Task: estimate the r2SCAN+D3(BJ) result for C<sub>2</sub>As<sub>2</sub>F<sub>12</sub>N<sub>2</sub>Te<sub>4</sub> in P2<sub>1</sub>/c.
Answer: shortest distance from C to its first shell of neighbours 1.155 Å and longest distance from C to its first shell of neighbours 1.155 Å

Q: What does DFT (r2SCAN) give for Ba4Ag3Au in Pmm2?
A: The volume is 35.6 Å³/atom.

Q: What does DFT (r2SCAN) give for Ta<sub>2</sub>TiB<sub>4</sub> in Immm?
A: The shear modulus is 238 GPa, the Young's modulus is 560 GPa, the Poisson ratio is 0.17, the density is 10.7 g/cm³, the hydrostatic bulk modulus is 286 GPa and the universal anisotropy index is 0.10.

Task: estimate the r2SCAN+rVV10 with HSE06 band edges result for the CdSnP<sub>2</sub> (110)/CuBr (110) interface (remark: not checked against measurements).
Answer: valence offset (film less substrate) 0.21 eV and conduction offset (film less substrate) -0.78 eV

Q: What does DFT (r2SCAN) give for In2SbTe in P4/mmm?
A: The formation energy is -0.25 eV/atom.

Q: What does DFT (r2SCAN) give for SnCuTi<sub>2</sub> in Cmcm?
A: The magnetic moment is 0.00 μB/atom.

Q: What does r2SCAN+rVV10 give for ordered TlI<sub>0.25</sub>Br<sub>0.75</sub> in Cmmm?
A: The electron effective mass is 0.33 m_e.

Q: What does DFT (r2SCAN) give for a (113)-oriented surface of Sn<sub>4</sub>CuPtLa<sub>2</sub> in Amm2 (outermost layer Pt, subsurface Sn and, on the other side, outermost layer Cu, subsurface Sn)?
A: The mean surface energy is 0.74 J/m² and the mean tensile surface stress averaged over directions is 1.1 N/m.

Q: What does r2SCAN+rVV10 give for VBi<sub>2</sub>Te<sub>5</sub> in Pm (remark: the magnetic order is undecided)?
A: The magnetic moment is 0.38 μB/atom.

Task: estimate the r2SCAN+rVV10 result for Ga<sub>3</sub>FeFr<sub>4</sub>S<sub>8</sub> in P1.
Answer: band centre from the valence band top (filled shells, S 3p) -1.79 eV

Task: estimate the DFT (r2SCAN) result for La5ON4 in Immm.
Answer: unscreened plasma energy of free electrons 3.33 eV, least unscreened plasma energy over polarisations 2.98 eV, lowest plasmon 1.30 eV, interband onset 1.75 eV, width of clear window above plasmon 0.46 eV and sunlight absorbed by an opaque piece 67 %

Q: What does DFT-PBEsol give for Pb<sub>2</sub>PtRhTi<sub>2</sub> in P-6m2?
A: The bulk modulus is 150 GPa.

Task: estimate the DFT (r2SCAN) result for GaPdTeO<sub>6</sub> in C2/c.
Answer: electron mass (at 21° from [101]) 0.52 m_e, electron mass (at 9° from [10−1]) 2.0 m_e and electron mass (along b) 2.9 m_e

Q: What does r2SCAN+rVV10 give for BiNa<sub>5</sub>Se<sub>4</sub> in Immm?
A: The energy above hull is 67 meV/atom, the cohesive energy is 2.93 eV/atom, the density is 3.88 g/cm³ and the formation energy with spin-orbit coupling is -0.998 eV/atom.

Q: What does r2SCAN with spin–orbit coupling give for free holes in Cu<sub>2</sub>SiSe<sub>2</sub>S in Cmc2<sub>1</sub> (remark: The undoped crystal's own electrons and holes change the coefficient by 10 μV/K or more up to 10¹⁸ per cm³ at 900 K, and the second set's often at heavier doping and lower temperature too. Those values hang on the gap, and on giving electrons and holes the same relaxation time. r2SCAN usually makes a gap too narrow. HSE06 gives these bands a gap of 1.87 eV)?
A: The Seebeck coefficient at 900 K (doping 1e+18 per cm³) is 631 μV/K, the Seebeck coefficient at 900 K (doping 1e+19 per cm³) is 498 μV/K, the Seebeck coefficient at 900 K (doping 1e+20 per cm³) is 306 μV/K and the Seebeck coefficient at 900 K (doping 1e+21 per cm³) is 148 μV/K.

Task: estimate the vdW-DF2 result for mercury selenide in Cmc2<sub>1</sub>.
Answer: volume 34.2 Å³/atom
Measurements on HgSe (F-43m) find a volume of 28.15 Å³/atom (diffraction).

Q: What does DFT (r2SCAN) give for lanthanum calcium borate in C2 (remark: signs depend on the cell's orientation)?
A: The piezoelectric stress coefficient (e14) is 0.23 C/m², the piezoelectric stress coefficient (e16) is -0.10 C/m², the piezoelectric stress coefficient (e21) is -0.23 C/m², the piezoelectric stress coefficient (e22) is -0.30 C/m², the piezoelectric stress coefficient (e23) is -0.19 C/m² and the piezoelectric stress coefficient (e25) is 0.08 C/m².

Task: estimate the DFT (r2SCAN) result for Pd<sub>8</sub>H<sub>7</sub> in Fm-3m.
Answer: density 10.49 g/cm³, energy above competing phases 46 meV/atom, cohesive energy 3.33 eV/atom and states at Fermi level 0.23 per eV per atom

Task: estimate the PET-MAD-S 1.6+D3(BJ) (machine-learned potential) result for Sn2S3Se in Cm.
Answer: formation energy -0.55 eV/atom

Q: What does DFT (r2SCAN) give for RhAgCs<sub>2</sub>F<sub>6</sub> in Fm-3m (keeping the Cs<sub>2</sub>KRhF<sub>6</sub> lattice)?
A: The lowest optical phonon at the zone centre (negative if imaginary) is 63.01 cm⁻¹, the mean electronic relative permittivity is 2.891, the long-wavelength refractive index (mean over directions) is 1.700 and the birefringence (extraordinary less ordinary index) is 0.000.

Q: What does AM05 give for Ga<sub>3</sub>Zn in P4/mmm (+0.5% [110] uniaxial strain)?
A: The theoretical band gap is 0.00 eV.

Q: What does DFT (r2SCAN) give for neptunium pentoxide in C2/c?
A: The distance to the next valence band of its spin is 0.01 eV.

Q: What does DFT-PBEsol give for MoNb<sub>2</sub>O<sub>3</sub> in P4/mmm?
A: The density is 7.63 g/cm³, the energy above competing phases is 165 meV/atom and the states at Fermi level is 0.49 per eV per atom.

Task: estimate the hybrid DFT (HSE06) result for a (101)-oriented surface of LuLiS<sub>2</sub> in I4<sub>1</sub>/amd (t<sub>film</sub> = 9.5 Å).
Answer: theoretical band gap 3.60 eV